Computed values

crystal, symmetry, case, theory, remark, result, experimental value
tetragonal Ag2InGaTe4, "I-42m, #121", -, r²SCAN+rVV10, -, vibrational contribution to the entropy at 50 K 80.8 J/(mol K); vibrational contribution to the entropy at 100 K 172.0 J/(mol K); vibrational contribution to the entropy at 200 K 293.6 J/(mol K); vibrational contribution to the entropy at 298 K 369.6 J/(mol K); vibrational contribution to the entropy at 600 K 507.2 J/(mol K); vibrational contribution to the entropy at 1000 K 608.8 J/(mol K), -
tetragonal Co4Pt5Cu, "P4/mmm, #123", +3% (001) biaxial strain, PBEsol+DMFT, -, Sommerfeld coefficient γ 214.1 mJ/(mol K²), -
monoclinic Sr3Zn2Ge4, "C2/m, #12", -, r²SCAN, -, formation energy relative to the convex hull 0.0 meV atom⁻¹; E_coh 3.27 eV atom⁻¹; DOS at E_F 0.19 per eV per atom; Sommerfeld parameter γ from the bare DOS at E_F 3.96 mJ/(mol K²); mass density 5.14 g/cm^3, -
monoclinic SrAl4O7, "C2/c, #15", -, "a learned potential, quasi-harmonic to first order, at constant pressure, on a structure that the potential relaxed and DFT didn't", -, C_p at 300 K (MLIP) 200 J/(mol K), -
orthorhombic Gd4Zn3Si5, "Pmm2, #25", -, r²SCAN, -, formation energy relative to the convex hull 0.0 meV atom⁻¹; E_coh 4.35 eV atom⁻¹; DOS at E_F 0.27 per eV per atom; Sommerfeld parameter γ from the bare DOS at E_F 7.7 mJ/(mol K²); mass density 6.80 g/cm^3, -
behierite (BTaO4), -, -, PET-OMAD-S (machine-learned potential), -, entropy at 298.15 K 71.76 J/(mol K), -
cubic Co2NbSn, "Fm-3m, #225", -, r²SCAN, -, vibrational contribution to the entropy at 50 K 8.0 J/(mol K); vibrational contribution to the entropy at 100 K 36.8 J/(mol K); vibrational contribution to the entropy at 200 K 89.2 J/(mol K); vibrational contribution to the entropy at 298 K 125.6 J/(mol K); vibrational contribution to the entropy at 600 K 193.2 J/(mol K); vibrational contribution to the entropy at 1000 K 243.6 J/(mol K), -
monoclinic Mg8Rh2Cu, "C2/m, #12", -, r²SCAN, -, formation energy relative to the convex hull 52 meV atom⁻¹; E_coh 2.82 eV atom⁻¹; DOS at E_F 0.34 per eV per atom; Sommerfeld parameter γ from the bare DOS at E_F 8.8 mJ/(mol K²); mass density 3.94 g/cm^3, -
cubic MgNi2Sb, "Fm-3m, #225", -, PBEsol+DMFT, -, Sommerfeld coefficient γ 4.464 mJ/(mol K²), -
orthorhombic CuSn2, "Pnma, #62", -, r²SCAN, -, formation energy relative to the convex hull 118 meV atom⁻¹; E_coh 3.35 eV atom⁻¹; DOS at E_F 0.37 per eV per atom; Sommerfeld parameter γ from the bare DOS at E_F 2.61 mJ/(mol K²); mass density 7.80 g/cm^3; heat of formation with spin-orbit effects included 0.123 eV atom⁻¹, -
amorphous Hf58Ge30Si12 oxide, -, -, r²SCAN+rVV10, a learned potential made the glass, vibrational contribution to the entropy at 300 K 2.30 k_B per atom; ZPVE 75.4 meV atom⁻¹, -
orthorhombic Ba3Pt3Sn, "Cmcm, #63", -, r²SCAN, -, formation energy relative to the convex hull 89 meV atom⁻¹; E_coh 4.61 eV atom⁻¹; DOS at E_F 0.65 per eV per atom; Sommerfeld parameter γ from the bare DOS at E_F 10.71 mJ/(mol K²); mass density 9.24 g/cm^3; heat of formation with spin-orbit effects included -0.797 eV atom⁻¹, -
orthorhombic Ag2S, "P212121, #19", -, "r²SCAN, harmonic, at constant volume", -, harmonic heat capacity C_V at 298 K (r2SCAN) 71.7 J/(mol K), "Ag2S (P21/c): heat capacity = 76.5 J/(mol K) (298.15 K, evaluated compilation)"
MnPtAl, P63/mmc, -, r²SCAN, -, formation energy relative to the convex hull 0.0 meV atom⁻¹; E_coh 5.00 eV atom⁻¹; DOS at E_F 0.31 per eV per atom; Sommerfeld parameter γ from the bare DOS at E_F 2.22 mJ/(mol K²); mass density 10.29 g/cm^3; heat of formation with spin-orbit effects included -0.812 eV atom⁻¹, -
tetragonal KLiS, "P4/nmm, #129", -, r²SCAN, -, C_V at 50 K 16.2 J/(mol K); C_V at 100 K 39.6 J/(mol K); C_V at 200 K 60.6 J/(mol K); C_V at 298 K 67.8 J/(mol K); C_V at 600 K 72.9 J/(mol K); C_V at 1000 K 74.1 J/(mol K), -
La2WN4, Fddd, -, r²SCAN, -, vibrational contribution to the entropy at 50 K 17.5 J/(mol K); vibrational contribution to the entropy at 100 K 53.2 J/(mol K); vibrational contribution to the entropy at 200 K 117.6 J/(mol K); vibrational contribution to the entropy at 298 K 167.3 J/(mol K); vibrational contribution to the entropy at 600 K 272.3 J/(mol K); vibrational contribution to the entropy at 1000 K 357.7 J/(mol K), -
trigonal NiAuAgIn2, "P3m1, #156", -, PBEsol+DMFT, -, Sommerfeld coefficient γ 6.970 mJ/(mol K²), -
orthorhombic Ti3SnO, "Cmcm, #63", -, PBEsol+DMFT, -, Sommerfeld coefficient γ 11.525 mJ/(mol K²), -
hexagonal GdYPt4Sn2, "P-6m2, #187", -, r²SCAN, -, formation energy relative to the convex hull 1 meV atom⁻¹; E_coh 5.73 eV atom⁻¹; DOS at E_F 0.43 per eV per atom; Sommerfeld parameter γ from the bare DOS at E_F 8.16 mJ/(mol K²); mass density 12.91 g/cm^3; heat of formation with spin-orbit effects included -1.025 eV atom⁻¹, -
UB4O8, C2/c, -, r²SCAN+U, -, C_V at 50 K 16 J/(mol K); C_V at 100 K 47 J/(mol K); C_V at 200 K 113 J/(mol K); C_V at 298 K 169 J/(mol K); C_V at 600 K 261 J/(mol K); C_V at 1000 K 298 J/(mol K), -
trigonal ZnC2O4·4H2O, "P3121, #152", -, r²SCAN+rVV10, -, C_V at 50 K 53 J/(mol K); C_V at 100 K 114 J/(mol K); C_V at 200 K 192 J/(mol K); C_V at 298 K 243 J/(mol K); C_V at 600 K 331 J/(mol K); C_V at 1000 K 382 J/(mol K), -
hexagonal LiCd3, "P63/mmc, #194", -, r²SCAN, -, formation energy relative to the convex hull 0.0 meV atom⁻¹; E_coh 1.38 eV atom⁻¹; DOS at E_F 0.27 per eV per atom; Sommerfeld parameter γ from the bare DOS at E_F 2.56 mJ/(mol K²); mass density 7.30 g/cm^3, -
"tantalum strontium zirconium silicon oxide glass (Sr/(Ta+Sr+Zr+Si) = 0.18, Zr/(Ta+Sr+Zr+Si) = 0.18, Si/(Ta+Sr+Zr+Si) = 0.05)", -, -, r²SCAN+rVV10, a learned potential made the glass, vibrational contribution to the entropy at 300 K 2.50 k_B per atom; ZPVE 70.1 meV atom⁻¹, -
rhombohedral CuFeO3, "R-3, #148", -, "r²SCAN+U, harmonic", -, r2SCAN+U top-to-bottom frequency ratio of the first phonon gap (1 if gapless) 1.02; zero-point vibrational energy (ZPVE) calculated with r2SCAN+U 66.8 meV atom⁻¹; lattice vibrational entropy at 298 K from r²SCAN+U harmonic phonons 84.5 J/(mol K), -